Sn2Au3Ca3 [Cmcm] was studied in r2SCAN, where its atomic volume equals 24.8 Å³ per atom.
Within r2SCAN, AmCsO4 [P2_1/c] is found to have a theoretical density of 6.75 g/cm^3, an E_hull (compound itself excluded from the hull) of 80 meV per atom and an atomization energy per atom of 4.33 eV atom⁻¹.
AlPt2Zr2Sb [I-42d] was studied in r2SCAN, where its strongest infrared line wavenumber equals 183 cm^-1, its absolute infrared intensity of the most intense band equals 517 km/mol, its infrared intensity sum equals 1205 km/mol and its maximum polar-mode LO frequency ωLO equals 301 cm^-1.
C4H14Cl2N2S2Te [P-1] was studied in r2SCAN+rVV10, where its elastic modulus c24 equals -0.2 GPa, its elastic modulus c25 equals 1.8 GPa, its elastic modulus c26 equals -0.3 GPa, its elastic modulus c34 equals 0.8 GPa, its elastic modulus c35 equals -0.4 GPa and its elastic modulus c36 equals 0.2 GPa.
Within r2SCAN, the (20-1) surface of Ga2CuY2 [C2/m] (top layer Y, then YGa) is found to have a surface energy γ of 0.96 J/m2.
Within r2SCAN+rVV10, Fm-3m Rh(111) on R-3m KNdTe2(10-14), fit 3 (remark: this method failed a lab check: work of separation) is found to have a work of interfacial separation of 1.76 J/m2.
BiLaCs2S4 [P2/m] was studied in r2SCAN+rVV10, where its E_hull equals 0.0 meV per atom, its atomization energy per atom equals 4.14 eV atom⁻¹, its theoretical density equals 4.94 g/cm^3 and its ΔHf (incl. SOC) equals -1.521 eV atom⁻¹.
SeO2 [Aea2] was studied in LDA, where its atomic volume equals 12.6 Å³ per atom. In the lab, SeO2 (P42/mbc) shows a volume of 14.75 Å³/atom (286 K, diffraction).
Within r2SCAN+U, scaled to measurement, SrCaNCl [P21/m] is found to have a Mn²⁺ emission energy (r2SCAN+U) of 1.87 eV.
Within r2SCAN, Ga2ZnAu8 [P-1] is found to have an elastic modulus c24 of -1.0 GPa, an elastic modulus c25 of 3.9 GPa, an elastic modulus c26 of 12.2 GPa, an elastic modulus c34 of -5.9 GPa, an elastic modulus c35 of -6.2 GPa and an elastic modulus c36 of -3.1 GPa.
lithium nitridotungstate (Li6WN4) [P4_2/nmc] was studied in r2SCAN, where its binding energy per atom relative to free atoms (SOC included) equals 4.20 eV atom⁻¹.
Within r2SCAN, TiN(111)/4H-SiC(0001) interface with B substituted for Si (0.76×10¹⁴ per cm²) (remark: the reference site may not be converged; an idealized interface; this method failed its lab check on Si and Ge) is found to have a dopant segregation energy, 4H-SiC bulk to interface of -0.31 eV.